tetragonal CsFe2S2 (I4/mmm) by PBE -> density 5.29 g cm⁻³, energy above the convex hull of competing phases 47 meV per atom, cohesive energy per atom 4.01 eV/atom, N(E_F) 0.35 per eV per atom
tetragonal CeOs2Ir2B4 (P-4) by PBE -> density 13.55 g cm⁻³, energy above the convex hull of competing phases 23 meV per atom, cohesive energy per atom 7.24 eV/atom, N(E_F) 0.82 per eV per atom
Ca5Rh9Pb2B2 (P-6m2) by r²SCAN -> magnetic moment per atom 0.00 Bohr magnetons per atom
hexagonal Ba2CuAgBi2 (P-6m2) by HSE06 -> computed energy band gap 0.00 eV
monoclinic In4Ga2TeSe5 (Cm) by PET-OMat-S+D3(BJ) (machine-learned potential) -> compression modulus 27 GPa
AlB2-type yttrium diboride by PBEsol -> lowest ω_opt(Γ) (< 0 if imaginary) 356.4 cm^-1, e-ph resistivity at room temperature (I ∥ ab) 12.16 micro-ohm cm, c-axis resistivity due to electron-phonon scattering at room temperature 14.89 micro-ohm cm, electron-phonon coupling parameter 0.380, electron MFP at room temperature 10.04 nm [experiment: resistivity 39 μΩ cm (single crystal, in the basal plane, 293 K), resistivity 39 μΩ cm (300 K)]
tetragonal Ga2Al2AsSb3 (P-4m2) by MACE-MPA-0 (machine-learned potential) -> volume 28.3 Å^3/atom
fluorite calcium difluoride by RPBE -> computed energy band gap 7.21 eV [experiment: band gap 12.1 eV (bulk)]
half-Heusler ZrCoSb by r²SCAN -> density 8.09 g cm⁻³, energy above the convex hull of competing phases -222 meV per atom, cohesive energy per atom 5.09 eV/atom
InTe, sheet, two layers, turned 180°, Te over In by LDA -> bilayer E_bind per unit area 0.218 J/m^2
rock-salt tantalum(IV) carbide, external pressure of 8 GPa by LDA -> electronic density of states near the Fermi level (within about 0.2 eV) 0.301 states/eV per atom, average band velocity magnitude at E_F 9.819 10⁵ m/s
hexagonal YCo3Cu2 (P6/mmm) by r²SCAN -> largest local moment 1.74 μ_B, saturation magnetization 0.00 T, modulus of the electron spin polarization P(E_F) 0.0 %, energy of the lowest non-ferromagnetic order relative to the ferromagnetic state -10 meV per magnetic atom
trigonal W2Ag (P-3m1) by PET-OMat-S (machine-learned potential) -> lowest ω_opt(Γ) (< 0 if imaginary) 66.13 cm^-1
rhombohedral tin(II) oxide (R3c) by optB86b-vdW -> formation energy -1.21 eV/atom [experiment: SnO (romarchite, P4/nmm): formation enthalpy -280.71 kJ/mol]
K2Te (Fm-3m), -2% biaxial strain in the (001) plane by LDA -> computed energy band gap 2.03 eV
cubic MgIrIn2 (Fm-3m) by r²SCAN -> computed energy band gap 0.00 eV
Ag2BaMnV2O8 (P-3) by r2SCAN+U -> density 5.43 g cm⁻³, energy above the convex hull of competing phases 8 meV per atom
tetragonal SrMnCoSi2 (P4/mmm) by r²SCAN -> computed energy band gap 0.00 eV
cubic NaLi2Sb (Fm-3m) by PET-OMAD-S (machine-learned potential) -> formation energy -0.59 eV/atom
MgInBr3 (R3m) by r2SCAN+rVV10 -> density 4.30 g cm⁻³, energy above the convex hull of competing phases 66 meV per atom, cohesive energy per atom 3.04 eV/atom
orthorhombic SrCuAlS3 (Cmcm) by r2SCAN+rVV10 -> volume 18.6 Å^3/atom
trigonal AlBN2 (P3m1) by PBEsol -> volume 8.2 Å^3/atom
rhombohedral AlCrO3 (R-3) by r2SCAN+rVV10 -> conduction-band density of states effective mass 16.42 m₀, smallest principal value of the conduction-band effective mass tensor 3.94 m₀, heaviest principal electron mass 8.23 m₀, energy of the next band above the CBM at the same k-point, relative to the CBM 0.14 eV, valence-band DOS effective mass 23.80 m₀, effective hole mass m_h* along the direction of smallest mass 12.65 m₀
ferroelectric lithium metaniobate by PBEsol -> elastic constant C33 234.9 GPa, elastic constant C44 59.92 GPa, Voigt-Reuss-Hill Poisson ratio ν_VRH 0.259, longitudinal sound speed in the polycrystalline material 6.590 km/s, transverse sound velocity v_t of the polycrystalline aggregate 3.761 km/s, Debye temperature Θ_D from the average sound velocity 568.1 K [experiment: C33 245 GPa (trigonal, single crystal, 298 K), C44 60 GPa (single crystal), Poisson's ratio 0.261 (trigonal, single crystal, 298 K, Hill average of single-crystal constants, adiabatic, ultrasonic pulse), longitudinal speed of sound 7.4 km/s, transverse speed of sound 3.777 km/s (trigonal, single crystal, 293 K, Hill average of single-crystal constants, adiabatic, resonance), Debye temperature 583 K (4 to 10 K, calorimetric, niobium-rich crystal, heat capacity)]
MgZnCr2O8 (C2/m) by r²SCAN -> computed energy band gap 2.45 eV
tetragonal CsBa2SnS4Cl (I4/mcm) by DD-r2SCANH with spin-orbit coupling -> computed energy band gap 4.25 eV [experiment: CsBa2SnS4Cl (α, monoclinic): band gap 2.6 eV]
hexagonal magnesium polonide (P63mc) by an optimally tuned hybrid with spin-orbit coupling -> computed energy band gap 1.74 eV
monoclinic barium hexaselenodiphosphate(IV) (P21/c) by r2SCAN+rVV10 -> volume 28.6 Å^3/atom [experiment: volume 28.68 Å³/atom (diffraction)]
Ruddlesden-Popper barium orthoplumbate (I4/mmm) by r²SCAN -> density 7.29 g cm⁻³, energy above the convex hull of competing phases -23 meV per atom, cohesive energy per atom 4.82 eV/atom [experiment: density 7.34 g/cm³ (tetragonal)]
trigonal La2BI2 (P-3m1) by PBE -> largest local moment 0.50 μ_B, saturation magnetization 0.06 T, modulus of the electron spin polarization P(E_F) 97 %, energy of the lowest non-ferromagnetic order relative to the ferromagnetic state 0.0 meV per magnetic atom
rhombohedral NaBiNb2S4 (R-3m), wavelength: 633, thickness: 10 by r2SCAN, from the optical spectrum -> free-carrier plasma energy 3.97 eV
NaLa2TaO6 (P21/c) by HSE06 -> computed smallest direct gap 5.86 eV